{"compound": "Ga", "space_group": "No. 64", "system": "+0.5% uniaxial strain along [100]", "method": "DFT (PBEsol)", "cell volume per atom [Å^3/atom]": 19.1, "expt.": "unstrained Ga (Cmce): volume 19.59 Å³/atom (diffraction)"}
{"compound": "C₂NaO₆Sc", "space_group": "No. 115", "method": "DFT (r2SCAN)", "cell volume per atom [Å^3/atom]": 16.2}
{"compound": "1T-ZrS2", "space_group": "P-3m1", "method": "DFT (r2SCAN)", "cell volume per atom [Å^3/atom]": 24.0}
{"compound": "WMoTe4", "space_group": "P-3m1", "system": "-0.75% biaxial strain in the (0001) plane", "method": "rev-vdW-DF2", "cell volume per atom [Å^3/atom]": 25.1}
{"compound": "ordered Na₀.₅Li₀.₅BeN", "space_group": "No. 140", "method": "hybrid DFT (HSE06)", "cell volume per atom [Å^3/atom]": 9.7}
{"compound": "H₃ScZr", "space_group": "No. 129", "method": "DFT (r2SCAN)", "cell volume per atom [Å^3/atom]": 10.7}
{"compound": "BrLi₄N", "space_group": "No. 166", "method": "r2SCAN+rVV10", "cell volume per atom [Å^3/atom]": 13.5}
{"compound": "LaO₄Ta", "space_group": "No. 13", "method": "DFT (r2SCAN)", "cell volume per atom [Å^3/atom]": 13.8, "expt.": "LaO4Ta (Cmc21): volume 13.70 Å³/atom (diffraction)"}
{"compound": "OSe₃Zr₂", "space_group": "No. 164", "method": "r2SCAN+rVV10", "cell volume per atom [Å^3/atom]": 21.9}
{"compound": "I₂Mo₃Se₂", "space_group": "No. 2", "system": "no spin", "method": "DFT (r2SCAN)", "cell volume per atom [Å^3/atom]": 25.1}
{"compound": "Ag₄As₂NdPd", "space_group": "No. 11", "method": "DFT (r2SCAN)", "cell volume per atom [Å^3/atom]": 19.2}
{"compound": "BrCl₂KNi", "space_group": "No. 123", "method": "r2SCAN+rVV10", "cell volume per atom [Å^3/atom]": 23.1}